Calculations on the Ca-Li pair (CaGa–LiGa) in gallium nitride with DFT (r2SCAN) yield a triple acceptor level (-2/-3) above E_v of 1.68 eV.
With r2SCAN+U, we obtain for a random alloy of Y0.75Gd0.25TiO3 [Pnma] an alloy mixing energy E_mix of 0.5 meV/atom, a ΔH_mix/[x(1 − x)] of 0.012 eV per shared site, a spin magnetisation per atom of 0.15 μ_B/atom, a D_calc of 5.74 g/cm³ and a volume expansion relative to Vegard's rule of 0.0 %.
Calculations on Ca3CoAl4O10 [Pca21] with r2SCAN+U shifted to the HSE06 gap yield a direct absorption edge (α = 1 μm⁻¹) of 4.68 eV, a calculated blueshift of the absorption onset from the bandgap of 0.72 eV, a direct absorption edge (α = 10 μm⁻¹) of 6.39 eV, a 589 nm absorption coefficient due to k-conserving transitions of 0.00 per μm and an ideal solar cell efficiency for a 0.5 μm thick absorber with direct absorption only of 0.0 %.
With DFT (r2SCAN), we obtain for ZrCr2 [I41/amd] a volume of 16.7 Å^3/atom. In experiments on ZrCr2 (Fd-3m), the volume is 15.65 Å³/atom (diffraction).